Simulation summary

SrBiTaO6 (P-31c) by r²SCAN -> mean Bader charge (Sr) 1.72 e, mean Bader charge (Bi) 2.62 e, mean Bader charge (Ta) 3.01 e, mean Bader charge (O) -1.22 e
Al2B4SbPAs4 (Cm, No. 8) by r²SCAN+rVV10 (remark: doubtful) -> electron effective mass 0.32 m_e
Nb3LaO9 (C2, No. 5) by r²SCAN -> largest Pockels coefficient 64.5 pm/V, largest n3r 775 pm/V, largest n3r over the permittivity along the field 8.91 pm/V
Ti3Mn5Ca8O24 (P4/mmm, No. 123) by r²SCAN+U -> mean Bader charge (Ca) 1.64 e, mean Bader charge (Mn) 2.05 e, mean Bader charge (Ti) 2.38 e, mean Bader charge (O) -1.27 e
amorphous Mg59Si41 oxynitride with 10% N by a learned potential -> density 2.786 g/cm³, number density 83.513 atoms/nm³, mean coordination of the cations 4.498
Fe2GaAl (Fm-3m) by SCAN+rVV10 (remark: doubtful: the cells may be in different spin or electronic states, so their differences needn't come from the stated change) -> density of states within about 0.4 eV of the Fermi level 0.993 states/eV per atom, spin polarisation near the Fermi level -76.91 %, largest spin moment on one atom 0.837 μB
eta-Sn4Au (Ccce, No. 68), +2% biaxial strain parallel to (001), zero out-of-plane strain by PBEsol -> calculated band gap 0.00 eV
77.3HfO2–22.7La2O3 glass (mol%) by r²SCAN+rVV10 (remark: a learned potential made the glass) -> harmonic heat capacity (500 K) 0.331 J/(g K), harmonic heat capacity (600 K) 0.341 J/(g K)
Ba3NiC3N3 (P6_3/m, No. 176) by r²SCAN -> field gradient Vzz (Ba) 11.5 ×10²¹ V/m², field gradient's asymmetry (Ba) 0.63, quadrupole coupling size (Ba) 65.8 MHz, highest NQR line (Ba) 35.0 MHz, field gradient Vzz (Ni) 2.33 ×10²¹ V/m², field gradient's asymmetry (Ni) 0.00
ZrMn6Si6 (P6/mmm) by r²SCAN -> states at the Fermi level 0.23 per eV per atom
CdCu2GeTeSe3 (Cm, No. 8), (20-1) surface plane, top layer CdSe2, then Ge, from the bulk band edges by r²SCAN+rVV10 -> surface electron affinity 5.15 eV
film of I4/mcm Ta2Si(101) on C2/c LuNbO4(010) by r²SCAN+rVV10 -> shortest distance across 1.78 Å, interface dipole 0.04 eV
spinel Rh2MnO4 by GW (G₀W₀@r²SCAN) -> calculated band gap 2.24 eV
Sc6P2S3 (C2/m, No. 12) by r²SCAN -> shear modulus 58.9 GPa, Young's modulus 145 GPa, Poisson ratio 0.23, density 3.36 g/cm³, hydrostatic bulk modulus 90.7 GPa, universal anisotropy index 0.47
stannite-type ZnCu2SiSe4, T/K = 600 by r²SCAN -> median free path (heat carriers) 75 nm, median speed (heat carriers) 2.4 km/s, median lifetime (heat carriers) 22 ps
MgZnTe (Mg content 25%) (P6_3mc, No. 186), random mixed crystal by r²SCAN+rVV10 -> mixing energy 12.5 meV/atom, interaction parameter 0.134 eV per shared site, density 5.16 g/cm³, volume above Vegard's law 0.0 %
UBaNa2F8 (P1, No. 1) by r²SCAN+U -> energy above hull 21 meV/atom, density 4.98 g/cm³
InGa3Sb2As2 (Amm2) by r²SCAN -> lowest optical phonon at the zone centre (negative if imaginary) 38.39 cm⁻¹
IrSrCsCl6 (P312, No. 149) by r²SCAN+rVV10 -> volume 33.8 Å³/atom
In3Au4MgBa2 (P-4m2, No. 115) by r²SCAN -> mean Bader basin volume (Ba) 27.8 Å³, mean Bader basin volume (Mg) 8.5 Å³, mean Bader basin volume (Au) 32.3 Å³, mean Bader basin volume (In) 22.9 Å³
Sn2Pd2Ba (C2/m, No. 12) by r²SCAN -> nearest neighbours (Pd–Sn) 2.68 Å, nearest neighbours (Ba–Pd) 3.33 Å
Al40O60 glass, cobalt interstitial by HSE06 (remark: this method failed its lab check; a learned potential made the glass) -> standard deviation over sites of the transition level above valence band (+2/+1) 0.31 eV, standard deviation over sites of the transition level above valence band (+1/0) 0.22 eV
CuCa2O3 (Immm, No. 71) by PBE -> lattice constant a 3.290 Å, lattice constant b 3.828 Å, lattice constant c 12.178 Å [experimental value: a = 3.259, b = 3.779, c = 12.239 Å (diffraction, on the paper's own axes)]
Fr2TeO2F4 (C2/m, No. 12) by r²SCAN -> formation energy -2.21 eV/atom
PtCoLiS4 (Imma, No. 74) by HSE06 -> calculated least direct gap 2.14 eV, calculated band gap with spin-orbit coupling 1.63 eV, calculated least direct gap with spin-orbit coupling 2.16 eV
Te5Se3O18 (R3) by HSE06+D3(BJ) -> calculated band gap 3.53 eV
Au(SO3)Br (P-1) by r²SCAN+rVV10 -> formation energy -0.64 eV/atom
K3Se5 (P1) by r²SCAN -> magnetic moment 0.00 μB/atom
Rb2InMoF6 (Fm-3m) by r²SCAN+U -> electron effective mass 0.87 m_e
VTa9O25 (I-4, No. 82), substitutional chlorine impurity at the oxygen site, 8g site at (0.06, 0.43, 0.49) by r²SCAN with HSE06 band edges -> transition level above valence band (+1/0) 2.94 eV, transition level below conduction band (+1/0) 1.11 eV, transition level above valence band (0/-1) 3.69 eV
CuRhZr4 (P4/mmm, No. 123), (001) surface plane, slab: large by r²SCAN -> adsorption energy of H by r2SCAN -0.741 eV
Cr2Ag2GeS6 (C2/m, No. 12) by r²SCAN -> Curie Weiss temperature -107 K, fastest magnon speed 14 km/s, slowest magnon speed 3.5 km/s